Ca5Se4S [Immm] | r2SCAN and r2SCAN+rVV10 | optical dielectric constant 5.01 | ionic dielectric constant ε_ion 5.83 | refr. index 2.24 | refractive index anisotropy (Δn) 0.001 | normal-incidence reflectivity from ε∞ 0.146 | electronic polarizability 34.4 Å³ per formula unit
lanthanum gold oxide LaAu2O4 [I41/a] | DFT-r2SCAN | electron effective mass 6.40 m_0
Ag3Mg2AsO6 [C2/m] | r2SCANh | calculated smallest valence-to-conduction band separation at the same k-point 2.06 eV | calculated energy gap including spin-orbit interaction 2.04 eV | ρ 6.29 g/cc | E_compound − E_competing phases -24 meV per atom
zinc titanium vanadium nitride ZnTi3V2N6 [Pc] | DFT-r2SCAN | shear modulus μ 130 GPa | Young's modulus 332 GPa
thallium copper oxide TlCuO [I-4m2], temperature: 600, bands: hse06, carriers: electrons, doping: 19 | r2SCAN's bands fitted to HSE06's (with spin-orbit coupling) | band-gap energy of the bands employed, from HSE06 with spin-orbit coupling (SOC) 1.38 eV
K2MgVBr6 [P21/c] | r2SCAN+U+rVV10 | minimum V–Br interatomic distance 2.66 Å | minimum Mg–Br interatomic distance 2.67 Å | minimum K–Br interatomic distance 3.23 Å
cubic AgSbF6(100) covered by cubic TiN(100) | r2SCAN+rVV10 (remark: this method failed a lab check: work of separation) | interfacial work of separation 2.09 J/m²
CsSmO2 [P63/mmc] | DFT-r2SCAN | cell volume per atom 19.6 A^3/atom; vs measured: volume 19.49 Å³/atom (diffraction)
AgGeO(AsO4) [C2/c], at 300 K | DFT-r2SCAN | lattice thermal conductivity κL in the a direction 3.3 W/m-K | κph ∥ b 3.1 W/m-K | κL along c 3.6 W/m-K
CaSnO2S [P4mm] | DFT-r2SCAN (remark: signs depend on the cell's orientation) | piezoelectric coefficient d15 0.7 pC/N | piezoelectric coefficient d31 -1.1 pC/N | piezoelectric coefficient d33 7.6 pC/N
cubic BaSnO3 [Pm-3m] | DFT-r2SCAN | E_f -2.46 eV atom⁻¹
gold tin antimonide AuSnSb [P3m1] | DFT-r2SCAN | lowest zone-center optical phonon frequency (negative if imaginary) 85.35 cm-1